Simulation summary

## Sr6BiAl(BO3)6 (R-3, no. 148)
DFT-r2SCAN results
volume per atom: 12.3 Å^3/atom

## Ca3PI3 (I4_132, no. 214)
r2SCAN+rVV10 shifted to the HSE06 gap results
E_onset (direct absorption, α = 10/μm): 3.43 eV
α_direct at λ = 589 nm: 0.00 per μm
ideal PCE at 0.5 μm absorber thickness (direct transitions only): 3.8 %

## P4/mbm RbAlF4(100) on P63mc GaN(10-10)
r2SCAN+rVV10 with HSE06 band edges results
valence band discontinuity ΔEv (positive if higher in the film): -3.38 eV
conduction band discontinuity ΔEc (positive if higher in the film): 3.08 eV

## half-Heusler titanium cobalt antimonide (F-43m, no. 216), [110] axis strained uniaxially by -1%
DFT-HSE06 results
calculated lowest direct band-gap energy E_dir: 2.374 eV

## NbMnFe4 (F-43m)
DFT-r2SCAN results
interband contribution to ε2 at 0.5 eV: 30
interband contribution to ε2 at 0.75 eV: 49
interband contribution to ε2 at 1 eV: 56
interband contribution to ε2 at 1.25 eV: 44
interband contribution to ε2 at 1.5 eV: 35
interband contribution to ε2 at 2 eV: 34

## Mo2RuAg (P4mm)
DFT-PBEsol results
lowest zone-center optical phonon frequency (negative if imaginary): 89.52 cm⁻¹

## KMg3AlSi3O10(OH)2 (P1, no. 1)
DFT-r2SCAN results
distance to the convex hull: 0.0 meV/atom
cohesion energy: 5.64 eV per atom
crystallographic density Dx: 2.77 g/cm³
expt.: KMg3AlSi3O10(OH)2 (phlogopite, C2/m): density = 2.85 g/cm³ (natural mineral, Slyudyanka)

## LaYIrGa (Amm2, no. 38)
DFT-r2SCAN results
volume per atom: 24.2 Å^3/atom

## NiPt (C2/m, no. 12), (100) surface, terminated by Pt over Ni
DFT-r2SCAN results
local moment on the platinum atoms nearest the surface: 0.30 Bohr magnetons
local moment on the nickel atoms nearest the surface: 1.08 Bohr magnetons

## SrCaAgAs (F-43m, no. 216)
mTASK results
average electron effective mass: 0.18 m_e

## half-Heusler ZrIrAs (F-43m), at 300 K
DFT-r2SCAN results
median MFP of heat-carrying phonons: 53 nm
median speed of heat-carrying phonons: 2.4 km s⁻¹
κ-weighted median phonon relaxation time: 17 ps

## Zn0.636Cd0.364S (F-43m, no. 216), random-alloy phase
DFT-r2SCAN results
average Zn–S nearest-neighbor distance: 2.35 Å
average Cd–S nearest-neighbor distance: 2.52 Å

## Cr3Te2Se2 (C2/m, no. 12)
DFT-r2SCAN results
crystallographic density Dx: 5.91 g/cm³
energy relative to the most stable decomposition products: 3 meV/atom
cohesion energy: 3.50 eV per atom
density of states at the Fermi level: 0.29 per eV per atom

## W2OsN (P6_3/mmc, no. 194), (0001) surface
DFT-r2SCAN results
surface formation energy: 2.33 J/m^2

## Ba3Rh4Sn16 (I4/mmm, no. 139)
DFT-r2SCAN results
per-atom electron population of the occupied Ba(5p) states: 6.0
occupied Ba 5p band center relative to the Fermi level: -14.26 eV
per-atom electron population of the occupied Rh(4d) states: 8.5
occupied Rh 4d band center relative to the Fermi level: -2.60 eV
per-atom electron population of the occupied Sn(5s) states: 1.5
occupied Sn 5s band center relative to the Fermi level: -7.27 eV

## CaPtTeO6 (P312, no. 149)
DFT-r2SCAN results
bulk modulus B0: 115 GPa

## NaTa(BO3)2 (R-3, no. 148)
DFT-r2SCAN results
magnetic moment per atom: 0.00 μB per atom

## NbS3-I (P-1), (10-2) surface, ending in S over half a plane of S and S, from the bulk band edges
r2SCAN+rVV10 results
surface ionisation energy: 4.97 eV

## strontium hexaboride (Pm-3m, no. 221), B_Sr–Sr_B double antisite, charge: 0
DFT-r2SCAN results
remark: ends as another defect, in which an exchanged atom lies far from the site that it was given
antisite pair formation energy (nearby sites): 14.53 eV

## TiAl2 (Pmmn, no. 59), (010) surface, 9.4 Å thick layer
DFT-r2SCAN results
work function Φ: 3.99 eV

## Fe4InGa (P-3m1, no. 164), 1:1 superlattice
DFT-r2SCAN results
calculated energy band gap: 0.00 eV

## C17H20F2N4O3S (P1, no. 1)
r2SCAN+rVV10 results
E_form: -0.22 eV per atom

## LuBiO2S (P3m1, no. 156)
LC-ωPBE results
calculated energy band gap: 7.66 eV

## Bi3B5O12 (Pnma, no. 62), Be_B, crystallographic site 4c, frac. coords. [0.44, 0.25, 0.61]
r2SCAN+rVV10 with HSE06 band edges results
remark: further charges may be stable
zero-phonon transition energy for electron capture by the q = 0 defect: 3.39 eV
reorganisation energy λ for electron capture by a centre of charge 0: 0.97 eV
mean phonon energy ħω for electron capture at q = 0: 95 meV
classical barrier height Eb for radiationless electron capture at defect charge 0: 1.50 eV
vertical emission energy for radiative electron capture by the 0 state: 2.42 eV
PL FWHM (300 K, electron capture, initial charge 0): 0.74 eV

## magnesium telluride (F-43m, no. 216)
HSE06+D3 results
volume per atom: 32.1 Å^3/atom
expt.: MgTe (P63mc): volume = 32.42 Å³/atom (diffraction)

## Pd0.746Rh0.254 (Fm-3m, no. 225), random-alloy phase
DFT-r2SCAN results
mean absolute spin magnetic moment within Pd atomic spheres: 0.47 Bohr magnetons
mean absolute spin magnetic moment within Rh atomic spheres: 1.34 Bohr magnetons

## Ti3PdN (Cmcm, no. 63)
DFT-r2SCAN results
unscreened plasma energy of the conduction electrons: 3.03 eV
minimum Drude plasma frequency over polarization directions: 2.60 eV
position of the lowest plasmon resonance: 13.43 eV
Q_LSP (−ε′/ε″) at 633 nm: 0.11
solar absorptivity of the opaque material: 42 %
fraction of daylight transmitted by a 10-nm-thick film: 26 %

## Mg2GaPN4 (Pmn21)
DFT-r2SCAN results
donor level depth EC − ED (hydrogenic model): 69.6 meV
orbit radius of a donor electron in the hydrogenic model: 11.9 Å
static relative permittivity εr screening a point charge: 8.6

## TiRu2NiAl2 (P4mm, no. 99), Ga_Al (next to 5 Al, 4 Ni, 4 Ru and 1 Ti), 1 out of 8
DFT-r2SCAN results
cell length a: 3.027 Å
unit-cell parameter c: 8.707 Å
doped-site bond distance d_avg, averaged over the 14 nearest neighbours: 2.741 Å
volume change per atom: 0.041 %

## ScRhO3 (Cmcm)
DFT-r2SCAN results
distance to the convex hull: 42 meV/atom
cohesion energy: 5.93 eV per atom
crystallographic density Dx: 6.46 g/cm³

## Rb2Cm3O6 (C2/m, no. 12)
DFT-r2SCAN results
volume per atom: 19.8 Å^3/atom

## Ba2ScAsO6 (Fm-3m, no. 225)
DFT-PBEsol results
volume per atom: 12.6 Å^3/atom